Crystal; Space group; System; measured; Method; Remark; Result
K3SnGe2Br9; #164; -; -; r2SCAN+rVV10; -; "occupied Ge 4s band center relative to the valence band maximum -7.84 eV; Ge 4p PDOS per atom integrated over occupied states 1.8; Br 4p PDOS per atom integrated over occupied states 5.4; occupied Br 4p band center relative to the valence band maximum -3.88 eV"
potassium hexafluoroosmate(V); #148; -; -; DFT-HSE06; -; calculated bandgap 3.81 eV
Sc5CP2(100) surface; #55; outermost layer Sc, subsurface Sc and P; -; DFT-r2SCAN; -; out-of-plane displacement of outer scandium atoms (positive away from the slab centre) -0.07 angstrom
Ba8As5O; #82; -; -; r2SCAN+rVV10; -; "plasma energy ħω_p 1.24 eV; root-mean-square Fermi velocity 1.62 ×10⁵ m/s; interconnect figure of merit ρλ 57.4 ×10⁻¹⁶ Ω m²; smallest principal plasma frequency 0.92 eV; largest intraband plasma frequency 1.37 eV; ρλ product along the best axis 48.9 ×10⁻¹⁶ Ω m²"
Ba2AgZn3; #69; -; -; DFT-r2SCAN; -; "imaginary dielectric function ε_2 (interband only) at 3 eV 2.9; imaginary dielectric function ε_2 (interband only) at 5 eV 3.9"
LaGa2Al3; C2/m; -; -; DFT-r2SCAN; -; "Ga 4p PDOS per atom integrated over occupied states 2.2; occupied Ga 4p band centre relative to E_F -3.30 eV; Al 3p PDOS per atom integrated over occupied states 1.9; occupied Al 3p band centre relative to E_F -4.12 eV"
orthorhombic Si2N2O (110)/rhombohedral RhF3 (01-12); -; -; -; r2SCAN+rVV10 with HSE06 band edges; -; "barrier height for holes going from Si2N2O to RhF3 0.356 eV; barrier height for electrons going from RhF3 to Si2N2O 3.80 eV"
Ni3V2O8; Cmce; -; band gap 2.29 eV (Kagome staircase, single crystal, 300 K, optical absorption); DFT-PBE; -; calculated bandgap 0.99 eV
KTl2WCl8; #10; -; -; r2SCAN+U+rVV10; -; E(VB) − E(VB−1) in the spin channel of the valence-band maximum 0.11 eV
hexagonal Rb3Bi; -; electrons as charge carriers; -; r2SCAN with spin–orbit coupling; The undoped crystal's own electrons and holes change the coefficient by 10 μV/K or more up to 10¹⁸ per cm³ at 300 K, up to 10¹⁹ at 600 K and up to 10¹⁹ at 900 K, and the second set's often at heavier doping and lower temperature too. Those values hang on the overlap, and on giving electrons and holes the same relaxation time. r2SCAN can close a real gap. HSE06 gives these bands no gap; "Seebeck coefficient at 900 K and a carrier concentration of 1e+18 cm⁻³ -80 μV/K; Seebeck coefficient at 900 K and a carrier concentration of 1e+19 cm⁻³ -81 μV/K; Seebeck coefficient at 900 K and a carrier concentration of 1e+20 cm⁻³ -73 μV/K"
Pb5S2I6; C2/m; -; -; DFT-PBEsol; -; E_f -0.58 eV atom⁻¹
TlSrAsS4; #11; -; -; r2SCAN+rVV10; -; "calculated min. direct gap 2.06 eV; calculated E_gap with SO coupling 1.92 eV"
CaCuZn; #12; -; -; DFT-r2SCAN; -; "plasma energy ħω_p 4.86 eV; root-mean-square Fermi velocity 5.78 ×10⁵ m/s; interconnect figure of merit ρλ 13.0 ×10⁻¹⁶ Ω m²; smallest principal plasma frequency 4.01 eV; largest intraband plasma frequency 5.99 eV; ρλ product along the best axis 9.24 ×10⁻¹⁶ Ω m²"
Y3IrIn3Si2; P-62m; -; -; DFT-r2SCAN; -; "spectral position of the reflectivity minimum 520 nm; reflectance at the dip 46 %"
Sr3(BO3)2; R-3c; -; -; DFT-r2SCAN; -; volumetric mass density 4.26 g/cm3
Na5NpO4; #12; -; -; DFT-r2SCAN; -; "electron effective mass along [010] 0.31 m_e; effective mass m_n* for electrons 17° away from the a axis 4.1 m_e; electron effective mass along a direction 17° from the reciprocal axis c* 5.6 m_e"
TeSe2(0001) surface; #166; outermost layer Se, subsurface Te; -; r2SCAN+rVV10; -; "cleavage energy per unit area 20.3 meV/Å^2; scalar surface stress ½ Tr f (positive if tensile) 0.1 N/m"
Ga2AlSb3; #119; -; -; r2SCAN+rVV10 and r2SCAN; -; "conduction-band Fröhlich electron–phonon coupling constant 0.034; electron polaron binding energy 1.0 meV; electron polaron effective mass 0.062 m_e; Fröhlich α (holes) 0.077; stabilisation energy of the hole polaron 2.4 meV; m* (hole polaron) 0.32 m_e"
La8PdAu2; C2/m; -; -; DFT-r2SCAN; -; density of states at the Fermi level 0.85 per eV per atom
CaLa2Cu4Si4; #71; -; -; DFT-r2SCAN; -; "Ca 3d projected DOS at the Fermi level (states/eV per Ca atom) 0.40; La 5d projected DOS at the Fermi level (states/eV per La atom) 0.62; La 4f projected DOS at the Fermi level (states/eV per La atom) 0.076; Cu 3d projected DOS at the Fermi level (states/eV per Cu atom) 0.11; Si 3p projected DOS at the Fermi level (states/eV per Si atom) 0.40"
Zn0.625Cd0.375S0.5Se0.5/Zn0.9375Cd0.0625Se on GaAs(001); -; -; -; HSE06 with spin–orbit coupling; -; "barrier height for electrons going from Zn0.625Cd0.375S0.5Se0.5 to Zn0.9375Cd0.0625Se 0.270 eV; barrier height for holes going from Zn0.625Cd0.375S0.5Se0.5 to Zn0.9375Cd0.0625Se -0.253 eV; calculated band gap E_g of Zn0.625Cd0.375S0.5Se0.5 2.213 eV; calculated band gap E_g of Zn0.9375Cd0.0625Se 2.230 eV"
Ca3HfZr2N6; #12; T/K = 600; -; DFT-r2SCAN; -; "cubic anharmonic force as a percentage of the harmonic force at classical thermal displacements 16; percentage contribution of four-phonon processes to the scattering of heat-carrying phonons 14; percentage contribution of tunneling to thermal conductivity 15"
NiVO3; P-1; -; -; DFT-HSE06; -; calculated bandgap 2.68 eV
CaPt3P; #99; -; -; DFT-r2SCAN; -; "450 nm reflectance 56 %; 550 nm reflectance 57 %; 633 nm reflectance 63 %; 650 nm reflectance 66 %"
cubic Si (110) on cubic BP (110); -; -; -; r2SCAN+rVV10; -; "separation work 2.73 J/m^2; shortest film–substrate distance 1.99 angstrom; interface dipole (ID) -0.475 eV"
P4/mmm CoPt(001) on P-4m2 AlInP2(100) [zincblende (110)], fit 2; -; -; -; r2SCAN+rVV10 with HSE06 band edges; this method failed a lab check: a barrier's change between two metals on one substrate; "Schottky barrier Φ_n 1.23 eV; Schottky barrier Φ_p 0.958 eV"
Ga2VO4(101) surface; #74; outermost layer V, subsurface Ga; -; DFT-r2SCAN; -; work function φ 3.51 eV
MgZr(PO4)2·4H2O; #2; -; -; r2SCAN+rVV10; -; K_0 40 GPa
ordered Hf0.5Ti0.5Te3; #6; -; -; vdW-DF3-opt1; -; average volume per atom 27.5 Å³/atom
cubic MgRh2O4 (110)/rock-salt MgO (100), fit 2; -; -; -; r2SCAN+rVV10 with HSE06 band edges; -; "barrier height for holes going from MgRh2O4 to MgO 1.30 eV; barrier height for electrons going from MgO to MgRh2O4 -2.27 eV"
Ca2BiVO6; Cmc21; Ca on Bi's site; -; DFT-HSE06; further charges may be stable; "charge-state transition level (2+/+) referenced to the VBM 0.10 eV; charge-state transition level (2+/+) under the CBM 4.10 eV; charge-state transition level (+/-) referenced to the VBM 0.67 eV; charge-state transition level (+/-) under the CBM 3.54 eV"
tin niobate; #146; p-type carriers; -; r2SCAN with spin–orbit coupling; -; "Seebeck coefficient at 300 K and a carrier concentration of 1e+18 cm⁻³ 746 μV/K; Seebeck coefficient at 300 K and a carrier concentration of 1e+19 cm⁻³ 548 μV/K; Seebeck coefficient at 300 K and a carrier concentration of 1e+20 cm⁻³ 348 μV/K; Seebeck coefficient at 300 K and a carrier concentration of 1e+21 cm⁻³ 138 μV/K"